Calculated properties

Compound, Space group, System, Method, Remark, Result, lab value
AlBaGeH, P3m1, -, r2SCAN, without LO-TO splitting, maximum zone-center phonon frequency (no LO-TO splitting) 1322 1/cm, "highest zone-centre phonon = 1250 cm⁻¹ (powder, infrared and inelastic neutron scattering)"
Ca3Mg2Rh6Sr, R3m, -, r2SCAN, "doubtful: the average over energy may be far from the value at the Fermi level itself, and can even change the other way", N(E) within ~0.4 eV of E_F 0.824 states/eV per atom, -
Ga3Ni2Y, P6/mmm, -, r2SCAN, -, number of electrons in occupied 4d states per Y atom 2.1; normalized first moment of the occupied Y 4d projected density of states about E_F -2.45 eV; number of electrons in occupied 3d states per Ni atom 8.9; normalized first moment of the occupied Ni 3d projected density of states about E_F -1.84 eV; number of electrons in occupied 4s states per Ga atom 1.0; normalized first moment of the occupied Ga 4s projected density of states about E_F -7.16 eV, -
CuGaNSr, P4/nmm, -, PBEsol, -, N(E) within ~0.4 eV of E_F 0.287 states/eV per atom, -
BLiO4Si, I-4, -, r2SCAN, -, second-order elastic constant C16 -3.6 GPa, -
film of a-Si0.9Zn0.1O1.9 on GaN, -, -, r2SCAN, a learned potential made the glass, insulator mass density ρ 2.321 g/cm^3; optical dielectric constant of the insulator 2.149, -
CoNi3Si4, Pm, -, r2SCAN, -, electronic DOS at the Fermi energy 0.25 per eV per atom, -
Te4Sb3AsBr4, Cm, -, LDA, -, ΔE_f -0.44 eV per atom, -
C4H2KN3O, P21/c, -, HSE06, -, computed minimum direct energy gap 5.13 eV; computed band-gap energy (incl. SOC) 5.08 eV, -
Al2LaMg, P4/mmm, -, HSE06, doubtful, mean carrier speed at the Fermi energy 7.365 10⁵ m/s, -
BiInS2, R-3m, -, r2SCAN+SOC, "The undoped crystal's own electrons and holes change the coefficient by 10 μV/K or more up to 10²¹ per cm³ at 300 K, up to 10²¹ at 600 K and up to 10²¹ at 900 K, and the second set's often at heavier doping and lower temperature too. Those values, of which some even have their sign reversed, hang on the overlap, and on giving electrons and holes the same relaxation time. r2SCAN can close a real gap. HSE06 gives these bands no gap", intrinsic conductivity per unit relaxation time (σ/τ) at T = 300 K 300 ×10¹⁸ per Ω m s; intrinsic conductivity per unit relaxation time (σ/τ) at T = 600 K 300 ×10¹⁸ per Ω m s; intrinsic conductivity per unit relaxation time (σ/τ) at T = 900 K 300 ×10¹⁸ per Ω m s, -
Al2N2O3SiSr(010), P212121, "top layer Sr, then N (out of AlN), Al (out of AlN) and O, from the bulk band edges", HSE06, -, E_vac − E_VBM 6.62 eV, -
AlF5Mn, Immm, -, r2SCAN+U, -, energy above hull (E_hull) 14 meV per atom; calculated density 3.44 g/cm^3, AlF5Mn (Ama2): density = 3.52 g/cm³ (pycnometry)
CoEuOS, P63mc, -, r2SCAN, -, 400–700 nm absorption cross section per volume of a sphere in water in the small-particle limit 8.2 μm²/μm³; 700–1350 nm absorption cross section per volume of a sphere in water in the small-particle limit 13 μm²/μm³, -
Mo2RuS4(010), P-1, "top layer S, then MoS", r2SCAN, -, surface energy σ 0.37 J m⁻², -
HoLi3Sb2, P-3m1, "lithium interstitial, Δμ at the growth limit of lowest defect ΔH_f", r2SCAN with HSE06 band edges, -, formation energy with the Fermi level at midgap 0.73 eV, -
cuprite (Cu2O), -, copper vacancy next to chlorine substituting for oxygen, HSE06, -, pair binding energy (positive means attraction) for (Cl_O–V_Cu)^{0} from Cl_O^{+} + V_Cu^{-} 1.99 eV; pair binding energy (positive means attraction) for (Cl_O–V_Cu)^{-} from Cl_O^{0} + V_Cu^{-} 1.47 eV, -
OSc2Se2, C2/m, "temperature: 300, carriers: electrons, doping: 19", r2SCAN, -, AMSET n-type PF_best/PF_worst at 300 K and the optimal doping for the best axis 214.1; maximum n-type thermoelectric figure of merit at 300 K for an assumed κ_L 0.38; electron deformation potential 2.2 eV; ε_inf specified in the AMSET settings 7.9, -
GdO4Ru, C2/c, -, r2SCAN and HSE06, -, optical dielectric constant 5.87; ionic part of the relative permittivity 13.0; optical index n 2.42; birefringence Δn 0.419; sub-bandgap reflectance 0.173; α_el 10.9 Å³ per formula unit, -
HfMoO4, C2/m, -, r2SCAN+U, -, highest phonon frequency ω_max 796 1/cm; arithmetic mean of the phonon frequencies 363 1/cm; T_D derived from the average phonon frequency 696 K; largest gap in the phonon spectrum 22 1/cm; zero-point energy 67.5 meV per atom; c_V(298 K) 0.336 J/g·K, -
Fm-3m Th(100) on Fd-3m C(100), -, -, r2SCAN+rVV10 with HSE06 band edges, this method failed a lab check: a barrier's change between two metals on one substrate, Schottky barrier Φ_n 4.14 eV; Schottky barrier Φ_p 1.17 eV, -
Na2S3, Pnma, -, r2SCAN, -, clamped-ion permittivity ε_∞ computed with the r2SCAN functional 4.44, -
CuZn(110) on CdF2(111), -, -, r2SCAN+rVV10 with HSE06 band edges, -, Schottky barrier Φ_n 0.40 eV, -
HfO8Zr3, P1, conduction-band electrons, HSE06+SOC, -, thermopower at 600 K for a doping level of 1e+18 cm⁻³ -792 μV K⁻¹; thermopower at 600 K for a doping level of 1e+19 cm⁻³ -594 μV K⁻¹; thermopower at 600 K for a doping level of 1e+20 cm⁻³ -396 μV K⁻¹; thermopower at 600 K for a doping level of 1e+21 cm⁻³ -208 μV K⁻¹, -
I-42d AgGaS2(101) on I-42d CuInS2(101), -, -, r2SCAN+rVV10 with HSE06 band edges, -, VBO (AgGaS2 − CuInS2) -0.544 eV; CBO (AgGaS2 − CuInS2) 0.539 eV, -
Sc6MoBi2, P-62m, -, r2SCAN, -, worst-axis ρ_0λ 149 ×10⁻¹⁶ Ω m², -
MgHf3In4, Pmna, -, r2SCAN, -, number of electrons in occupied 5d states per Hf atom 3.2; normalized first moment of the occupied Hf 5d projected density of states about E_F -1.78 eV; number of electrons in occupied 5s states per In atom 1.1; normalized first moment of the occupied In 5s projected density of states about E_F -6.14 eV; number of electrons in occupied 5p states per In atom 2.4; normalized first moment of the occupied In 5p projected density of states about E_F -3.14 eV, -
Ti2NbV2Fe, C2/m, -3% biaxial strain in the (100) plane, r2SCAN, without LO-TO splitting, maximum zone-center phonon frequency (no LO-TO splitting) 399 1/cm, -
C17H13F3O5S, P-1, pressure: 2 GPa, TASK, -, directionally averaged hole effective mass (harmonic mean) 1.923 m0, -
BeF4K2, Pnma, -, HSE06, -, computed band gap 9.62 eV, -
CuMnS2, Pmma, -, r2SCAN, -, worst-axis ρ_0λ 43.1 ×10⁻¹⁶ Ω m²; transport spin polarization P_t 95 %, -
Sb2Se, P1, -, r2SCAN+rVV10, -, number of electrons in occupied 5s states per Sb atom 1.8; Sb 5s-band center vs. VBM (occupied states) -8.67 eV; number of electrons in occupied 5p states per Sb atom 3.0; Sb 5p-band center vs. VBM (occupied states) -2.92 eV; number of electrons in occupied 4p states per Se atom 4.4; Se 4p-band center vs. VBM (occupied states) -2.70 eV, -